Calculated properties

Calculations on AlO$_8$RbSe$_2$ in P$\bar{3}$ with r²SCAN yield an average volume per atom of 14.9 Å³ per atom. With r2SCAN+D4, we obtain for As$_4$S$_4$·2H$_2$O in P1 an average volume per atom of 19.5 Å³ per atom. With PET-OMAD-S (machine-learned potential), we obtain for intermetallic Mo$_3$Cu in Pm$\bar{3}$m an average volume per atom of 14.3 Å³ per atom. With SevenNet-l3i5+D3(BJ) (machine-learned potential), we obtain for C$_2$HfSi in P3m1 an average volume per atom of 13.3 Å³ per atom. With r²SCAN, we obtain for PuB2 in P6/mmm an average volume per atom of 11.8 Å³ per atom. When it is measured, the volume is 11.38 Å³/atom (diffraction). With r²SCAN, we obtain for CsTbCdTe$_3$ (cesium terbium cadmium telluride) in Cmcm an average volume per atom of 38.5 Å³ per atom. In experiments on it, the volume is 37.03 Å³/atom (293 K, diffraction). Calculations on brucite H$_2$MgO$_2$ (6 GPa) with r2SCAN+D4 yield an average volume per atom of 7.2 Å³ per atom. Experimentally, H2MgO2 (P-3m1) at ambient pressure has a volume of 8.15 Å³/atom (diffraction). With GGA-PBEsol, we obtain for InOF in R-3m an average volume per atom of 11.8 Å³ per atom. In experiments on InOF (Fddd), the volume is 12.48 Å³/atom (diffraction). With GFN1-xTB (tight binding), we obtain for zincblende aluminum phosphide in F$\bar{4}$3m an average volume per atom of 21.5 Å³ per atom. With GGA-PBEsol, we obtain for delafossite AgInO2 in R-3m an average volume per atom of 14.6 Å³ per atom. As measured, it has a volume of 14.63 Å³/atom (diffraction). With r²SCAN, we obtain for Ca5Au3 in I4/mcm an average volume per atom of 27.7 Å³ per atom. Measurements on it find a volume of 27.83 Å³/atom (diffraction). Calculations on NaZnP (sodium zinc phosphide) in P6$_3$/mmc with r²SCAN yield an average volume per atom of 19.9 Å³ per atom.